First-principles data

Calculations on orthorhombic MgSbAs [I2_12_12_1] with r2SCAN+rVV10 yield a magnetic moment of 0.00 μB per atom.

With DFT-HSE06, we obtain for Ag2BaTe2 [Pnma] a theoretical least direct gap of 1.46 eV.

With PET-MAD-S 1.6 (machine-learned potential), we obtain for InGaAl4N6 [Cm] a shear modulus (Hill average) of 109.2 GPa, a Young's modulus (Hill average) of 275.3 GPa, a Poisson's ratio (Hill average) of 0.260, a Vickers hardness (empirical estimate) of 16.49 GPa, a longitudinal speed of sound in a polycrystal of 8.581 km/s and a transverse speed of sound in a polycrystal of 4.885 km/s.

With an optimally tuned hybrid (PBE-based, with a spin-orbit correction), we obtain for β-HgCu2I4 a theoretical excess of the least direct gap over the band gap, by the optimally tuned hybrid of 0.00 eV.

With DFT-PBEsol, we obtain for rhombohedral LuRbS2 [R-3m] an elastic constant C33 of 91.45 GPa, an elastic constant C44 of 30.40 GPa, a Poisson's ratio (Hill average) of 0.238, a longitudinal speed of sound in a polycrystal of 4.112 km/s, a transverse speed of sound in a polycrystal of 2.412 km/s and an elastic Debye temperature of 271.1 K.

Calculations on tetragonal MnTl2SiSe4 [I-42m] with DFT-r2SCAN yield a largest atomic moment of 4.32 μB, a magnetisation of 0.00 T and a lead of parallel spins over the best other order of -13 meV per magnetic atom.

With DFT-PBEsol, we obtain for tetragonal MoTiN [I4_1md] a formation energy of -0.96 eV per atom.

With r2SCAN+rVV10, we obtain for TiNI [P3m1] a formation energy of -0.94 eV per atom.

With DFT-r2SCAN, we obtain for hexagonal Ti4InN3 [P6_3/mmc] a spin polarisation of the current, negative for the minority spin of 0.0 %, a lowest plasma frequency of any direction of 1.64 eV, a highest plasma frequency of any direction of 1.90 eV, a resistivity times mean free path of 45.8 10⁻¹⁶ Ω m², a resistivity times mean free path, along the best axis of 37.3 10⁻¹⁶ Ω m² and a resistivity times mean free path, along the worst axis of 51.6 10⁻¹⁶ Ω m².

Calculations on TaNbC2 [P-6m2] with DFT-r2SCAN yield a lowest optical phonon at the zone centre (negative if imaginary) of 105.6 cm⁻¹.

With HSEsol, we obtain for monoclinic Sr4BaO5 [C2/m] a volume of 17.4 Å³ per atom.

Calculations on rhombohedral Ga3InO6 [R3] with RPBE+D3 (remark: doubtful: it includes the strain energy of another functional's geometry) yield a formation energy of -1.67 eV per atom.

Calculations on rhombohedral CsCN [R3m] with r2SCAN+rVV10 yield a volume of 24.3 Å³ per atom.

With r2SCAN+rVV10, we obtain for rutile-type ZrO2 a density of 5.33 g/cm³ and a cohesive energy of 7.62 eV/atom. In experiments on ZrO2 (monoclinic, P21/c), the cohesive energy is 7.63 eV per atom (atomization enthalpy at 298 K, thermochemical cycle). In experiments on ZrO2 (phase not stated), the density is 5.9 g/cm³ (ceramic, given as specific gravity).

Calculations on the (0001) surface plane of rhombohedral AlGaO3 [R-3] (film thickness 17.9 Å) with WC yield a theoretical band gap of 3.54 eV. Experimentally, AlGaO3 (alloy, R-3c) has a band gap of 6.45 eV (film, XPS energy-loss onset).

Calculations on cubic RuSeS [P2_13] with DFT-HSE06 yield a theoretical least direct gap of 1.71 eV.

With r2SCAN with independent particles and HSE06's gap, at long wavelengths, we obtain for monoclinic SrSeBr [P2_1/c] (gap: HSE06, wavelength: 589, thickness: 500) a long-wave refractive index by independent particles of 2.30 and a long-wave birefringence by independent particles of 0.514.

With DFT-r2SCAN, we obtain for orthorhombic Nb3MnO6 [Immm] a volume of 11.8 Å³ per atom. When Nb3MnO6 (Immm) is measured, the volume is 11.77 Å³/atom (298 K, diffraction).

With a learned potential, quasi-harmonic to first order, on a structure that the potential relaxed and DFT didn't, we obtain for orthorhombic AlZnCu2 [Pnma] a mean linear thermal expansion at 300 K by a learned potential of 17.2 10⁻⁶/K, a mean Grüneisen parameter at 300 K by a learned potential of 2.00, a thermal pressure coefficient at 300 K by a learned potential of 5.97 MPa/K, a thermal expansion along a at 300 K by a learned potential of 19.2 10⁻⁶/K, a thermal expansion along b at 300 K by a learned potential of 13.5 10⁻⁶/K and a thermal expansion along c at 300 K by a learned potential of 18.9 10⁻⁶/K.

Calculations on AlB2-type VB2 (shear strain of +2.25% between the [0001] and [11-20] directions) with DFT-PBEsol yield a phonon-limited resistivity at 300 K of 7.7 μΩ cm. Measurements on unstrained VB2 (P6/mmm) find a resistivity of 16 μΩ cm.

With DFT-r2SCAN, we obtain for orthorhombic TiWCSi [Pmm2] a volume of 13.2 Å³ per atom.

With r2SCAN+rVV10, we obtain for the (001) surface of PbF4 [I4/mmm] a surface semilocal ionisation energy of 11.10 eV and a surface semilocal electron affinity of 8.64 eV.

With DFT-PBEsol, we obtain for D022 NbPd3 [I4/mmm] (+2.4% shear strain between [001] and [110]) a density of states within about 0.2 eV of the Fermi level of 0.464 states/eV per atom, a mean Fermi velocity of 4.588 10⁵ m/s, an energy relative to the unstrained cell of 3.300 meV/atom and a shear stress of 2.952 GPa.

Calculations on nitratine (NaNO3) with DFT-PBE yield a volume of 13.5 Å³ per atom. Measurements on it find a volume of 12.28 Å³/atom (diffraction).